Computed values

| compound | symmetry | system | theory | remark | result | experiment |
|---|---|---|---|---|---|---|
| cubic Hf3N4 | - | Cr substitutional on Hf (CrHf), sublattice concentration 1/12 | DD-RSH-CAM | - | calculated largest eigenvalue gap in the neighborhood of the Fermi level 0.738 eV; calculated energy of the lowest unoccupied state relative to the highest occupied state 0.349 eV; total spin magnetic moment of the cell 2 Bohr magnetons; highest spin moment of any atom 2.764 Bohr magnetons | undoped Hf3N4 (I-43d): band gap = 1.8 eV (at an unstated temperature, by x-ray absorption and emission) |
| wurtzite AlN | - | interstitial Pt (Pt_i) | r2SCAN with HSE06 band edges | further charges may be stable | number of unpaired electrons in the +4 charge state 0.00; number of unpaired electrons in the +3 charge state 1; number of unpaired electrons in the +2 charge state 0.00; number of unpaired electrons in the +1 charge state 1; number of unpaired electrons in the 0 charge state 0.00; number of unpaired electrons in the -1 charge state 1 | - |
| Cs3W2Si2N8 | I-42d | (110) surface | DFT-r2SCAN | - | electron work function 4.0 eV | - |
| 2H-WSe2 | - | Zn substitutional on W (ZnW) | DFT-HSE06 | further charges may be stable | (0/-) CTL above the VBM 0.38 eV; (0/-) CTL below the CBM 1.15 eV; (-/2-) CTL above the VBM 1.20 eV; (-/2-) CTL below the CBM 0.32 eV | - |
| HgCd3Te4 | P-4m2 | at 300 K | r2SCAN+rVV10 | - | force from third-order IFCs as % of that from second-order IFCs at classical thermal displacements 25; % of heat-carrying phonon scattering from 4ph processes 36; Wigner coherence term as a percentage of total κL 8 | - |
| Pd5AgSi | #123 | - | DFT-r2SCAN | - | volume-normalised absorption cross-section of a small spherical particle in water over 400–700 nm 19 μm²/μm³; volume-normalised absorption cross-section of a small spherical particle in water over 700–1350 nm 5.3 μm²/μm³ | - |
| PdSeO4 | #15 | temp. 600 K | DFT-r2SCAN | - | force from third-order IFCs as % of that from second-order IFCs at classical thermal displacements 23; % of heat-carrying phonon scattering from 4ph processes 45; Wigner coherence term as a percentage of total κL 21 | - |
| L12 ZrPt3 | Pm-3m | - | PBEsol with spin–orbit coupling | - | median phonon energy weighted by contribution to the resistivity at 77 K 13 meV | - |
| Y3ZnIn2 | #164 | - | DFT-r2SCAN | - | shear modulus μ 32 GPa; modulus of elasticity 82 GPa | - |
| Hf2ZrAg | P4/mmm | - | PET-MAD-S 1.6 (machine-learned potential) | - | minimum optical phonon frequency ω_min at the Γ point (imaginary modes negative) 89.56 cm⁻¹ | - |
| Sc2GaAlN4 | P4mm | - | DFT-r2SCAN | without LO-TO splitting | top zone-centre optical mode 778 cm⁻¹ | - |
| Ba4ZrRu3O12 | #166 | - | DFT-r2SCAN | - | ab-plane effective electron mass 3.2 m0; me*[001] 16 m0 | - |
| Ca3AgP | #62 | - | r2SCAN+rVV10 | - | plasma energy 2.26 eV; vF,rms 3.20 ×10⁵ m/s; interconnect figure of merit ρλ 33.9 ×10⁻¹⁶ Ω m²; min. plasma freq. 1.88 eV; maximum plasma frequency 2.86 eV; ρ0λ along the best axis 24.7 ×10⁻¹⁶ Ω m² | - |
| Y6Sb2AsSe3 | #12 | - | r2SCAN+rVV10 | - | L* 57; CIELAB red-green coordinate a* -3; colour coordinate b* -8; chroma (C*ab) 9 | - |
| InAl3As4 | P-43m | (100) surface, ending in Al (out of InAl) over 2 As, from the bulk band edges | DFT-r2SCAN | - | surface ionization energy 6.0 eV | - |
| monolayer α-In2Se3 (octahedral In down) on Ru(0001) | - | - | r2SCAN+rVV10 | the sheet didn't stay whole | unrelaxed interfacial cleavage energy 2.07 J/m²; interlayer spacing at the contact 2.22 Å; contact work function 5.17 eV; shift of the vacuum level caused by the 2D overlayer -1.09 eV | - |